Computed values

According to DFT (r2SCAN), Zn₄B₆O₁₃ (I-43m, #217) has a volumetric mass density of 4.26 g cm⁻³, an energy above the lowest-energy combination of other phases of -32 meV per atom and a cohesive energy per atom of 5.74 eV atom⁻¹.

According to DFT (PBEsol), Zn₂GeO₄ (Imma, #74) has a heat of formation of -1.56 eV atom⁻¹.

At the SevenNet-l3i5 (machine-learned potential) level, Hf3TiP4 (P3m1) shows a lowest zone-center optical phonon frequency (negative if imaginary) of 70.77 cm^-1.

At the DFT (r2SCAN) level, K3TmSc2O6 (C2/m) shows a volume of 14.2 Å^3/atom.

According to DFT (r2SCAN), LaPtO₃ (Pbcm, #57) has an E above hull of 54 meV per atom, a cohesive energy per atom of 5.81 eV atom⁻¹, a volumetric mass density of 8.47 g cm⁻³ and a ΔHf (incl. SOC) of -2.198 eV atom⁻¹.

According to DFT (r2SCAN), Fe₂CoNi (P2/m, #10) has a bulk modulus B of 191 GPa.

According to DFT (PBEsol), Sn₂Ge₅C (R3m, #160) has a density of states within about 0.2 eV of the Fermi energy of 0.257 states/eV per atom, a second-order elastic constant C11 of 93.07 GPa, a second-order elastic constant C12 of 33.99 GPa, a second-order elastic constant C13 of 11.49 GPa, a second-order elastic constant C33 of 61.91 GPa and a second-order elastic constant C44 of -1.84 GPa.

At the DFT (r2SCAN) level, Bi₂₄V₂O₄₁ (P222, #16) shows a high-frequency dielectric constant ε∞ of 5.60, a lowest Γ-point optical vibrational wavenumber of 21 cm^-1, a maximum zone-center phonon frequency with LO-TO splitting of 819 cm^-1 and a mean polar phonon frequency of 48 cm^-1.

At the MS1 level, CdZn₃S₄ (Amm2, #38) (-0.8% (001) biaxial strain) shows a volume of 21.1 Å^3/atom.

According to DFT (r2SCAN), Ca₂YW₂O₈(AsO₄) (I4₁/a, #88) (evaluated at temperature T = 600 K) has a 50% thermal conductivity accumulation frequency at 100 nm grain size of 66 cm^-1 and a 90% thermal conductivity accumulation frequency at 100 nm grain size of 384 cm^-1.

At the DFT (r2SCAN) level, CaRh₂B₂N (I4/mmm, #139) shows a σ_abs/V for a small spherical nanoparticle in water at λ = 400–700 nm of 19 μm²/μm³ and a σ_abs/V for a small spherical nanoparticle in water at λ = 700–1350 nm of 6.2 μm²/μm³.

At the HSE06 with spin–orbit coupling level, β-Sr₂GeN₂ shows a S_undoped(300 K) of -11 uV/K, a S_undoped(600 K) of -13 uV/K and a S_undoped(900 K) of -14 uV/K.

According to r2SCAN+rVV10, ZrSi₂(001) [Cmcm] on Mg₂Si(111) [Fm-3m] (remark: this method failed a lab check: work of separation) has a separation work of 1.17 J/m2.

According to r2SCAN+rVV10, CaYAgTeSe₂ (Cmcm, #63) has a minimum silver–selenium bond distance d_min of 2.60 Å, a minimum silver–tellurium bond distance d_min of 2.75 Å, a minimum yttrium–selenium bond distance d_min of 2.89 Å and a minimum calcium–selenium bond distance d_min of 3.09 Å.

According to DFT (r2SCAN), CaMgGa2 (Pnma) has a C44 of 30.1 GPa, a C55 of 22.5 GPa and a C66 of 36.1 GPa.

According to DFT (r2SCAN), Mn₂VSe₄ (C2/m, #12) (evaluated at temperature T = 300 K) (remark: metallic, and in good metals electrons carry most of the heat; the lattice part leaves out scattering by electrons, so may be too high) has a phononic part of the thermal conductivity for heat flow along the crystallographic a axis of 2.2 W/(m K), a lattice thermal conductivity along [010] of 2.7 W/(m K) and a c-axis phonon thermal conductivity kph of 2.0 W/(m K).

According to r2SCAN with HSE06 band edges, P vacancy in CuGePS (R3m) (in the growth that favours it most) (remark: further charges may be stable) has a formation energy at the VBM for charge state -3 of 3.19 eV.

According to r2SCAN+rVV10, C₄H₄O₆Pb (P2₁2₁2₁, #19) has a bulk modulus B of 38 GPa.

According to DFT (r2SCAN), Sr(BrO₃)₂ (Cc, #9) has a refractive index for light polarized at θ = 82° from z and φ = 180° from x of 1.680, a refractive index nb (E ∥ b) of 1.692 and a refractive index for light polarized at θ = 8° from z and φ = 0° from x of 1.726.

At the hybrid DFT (HSE06) level, MgCdSi₂P₄ (I-4, #82) shows a calculated lowest direct bandgap of 2.11 eV and a calculated SOC-corrected band gap of 2.10 eV.

According to DFT-LDA, V₂AlC MAX phase (under uniaxial strain of -2% in the [11-20] direction) has a density of states within about 0.2 eV of the Fermi energy of 0.536 states/eV per atom, a strain energy of 5.141 meV per atom and a stress along the uniaxial loading direction (positive for tension) of -6.965 GPa.

According to hybrid DFT (HSE06), chlorine substituting for sulfur paired with a vacant zinc site in cubic ZnS (remark: the host may rearrange around Cl_S–v_Zn(+1); the host may rearrange around v_Zn(+1)) has a binding energy Eb (positive means attraction) for Fermi energy at the valence band edge of 0.66 eV.

According to DFT (r2SCAN), a (311) slab of AlCr₄Se₈ (F-43m, #216) (Cr-terminated, with 2 Se (out of 3 Se) and Cr beneath) has a workfunction of 4.89 eV.

According to DFT (r2SCAN), zinc substituting for manganese in MnCo₂Al (Fm-3m, #225) (1/8 substitution) has a density of states within about 0.4 eV of the Fermi energy of 0.717 states/eV per atom, a degree of spin polarisation around EF of 3.48 %, a total spin moment per cell of 33.18 μB and a max. atomic spin moment ms of 3.066 μB.

According to DFT (r2SCAN), Cu₂AuGe (Pnma, #62) has a bare Drude plasma energy of 5.48 eV, a minimum unscreened plasma energy over polarizations of 4.61 eV, an energy of the lowest-lying plasmon of 13.93 eV, a −ε′/ε″ (633 nm) of 0.58, an αs (opaque sample) of 30 % and a light transmittance τv of a 10 nm layer of 22 %.

According to hybrid DFT (HSE06), VSiP (P4/nmm, #129) has a calculated band-gap energy of 0.00 eV.

According to r2SCAN+rVV10, CuGaS₂(110) [I-42d] on InGaAs₂(100) [P-4m2] [zincblende (110)] has a separation work of 0.48 J/m2, a shortest nearest-neighbour distance across the interface of 2.33 Å and a potential step due to the interface dipole of 0.37 eV.

At the r2SCAN+rVV10 level, Cu₂O(111) [Pn-3m] on LiO(0001) [P6₃/mmc] shows a separation work of 1.21 J/m2, a shortest nearest-neighbour distance across the interface of 1.75 Å and a potential step due to the interface dipole of 1.81 eV.

At the DFT (r2SCAN) level, InTi₃N₂ (P6₃/mmc, #194) shows a N quadrupolar coupling constant CQ (absolute value) of 0.062 MHz and a maximum nitrogen nuclear quadrupole resonance (NQR) frequency of 0.046 MHz.

According to rSCAN, SnZnS₂ (P-3m1, #164) (remark: doubtful: it includes the strain energy of another functional's geometry) has a heat of formation of -0.44 eV atom⁻¹.

According to DFT (r2SCAN), Sc2Mo (P4/nmm) has a Sc 3d projected DOS at the Fermi level (states/eV per Sc atom) of 0.75 and a Mo 4d projected DOS at the Fermi level (states/eV per Mo atom) of 0.45.

According to DFT (r2SCAN), wurtz-stannite MgCu₂SiSe₄ (+1.5% (010) biaxial strain) has a unit-cell parameter a of 8.068 Å, a lattice parameter b of 6.690 Å, a cell parameter along the c axis of 6.611 Å, a volumetric mass density of 4.610 g cm⁻³, an average distance from each atom to its closest neighbor of 2.367 Å and a distance from silicon to the closest atom in its first coordination shell of 2.294 Å. Experiment gives MgCu2SiSe4 (Pmn21) a = 7.953, b = 6.797, c = 6.507 Å (single crystal, 293 K, single-crystal X-ray diffraction, on the paper's own axes). Experiment gives unstrained MgCu2SiSe4 (orthorhombic, Pmn21) a density of 4.676 g/cm³ (single crystal, calculated from X-ray cell).